{"formula": "CuAgI2", "sg": "P-4m2", "xc": "GGA-PBEsol", "density [g/cm³]": 5.952, "mean distance to the nearest neighbour [Å]": 2.636, "mean distance from Cu to its 4 nearest neighbours [Å]": 2.588, "mean distance from Ag to its 4 nearest neighbours [Å]": 2.781}
{"formula": "B2 NiAl", "sg": "Pm-3m", "xc": "GGA-PBE", "elastic constant C44 [GPa]": 117.9, "Poisson's ratio (Hill average)": 0.307, "longitudinal speed of sound in a polycrystal [km/s]": 6.574, "transverse speed of sound in a polycrystal [km/s]": 3.470, "elastic Debye temperature [K]": 502.9, "experiment": "C44 = 116.8 GPa (single crystal), Poisson's ratio = 0.31 (single crystal, aggregate average of measured single-crystal constants)"}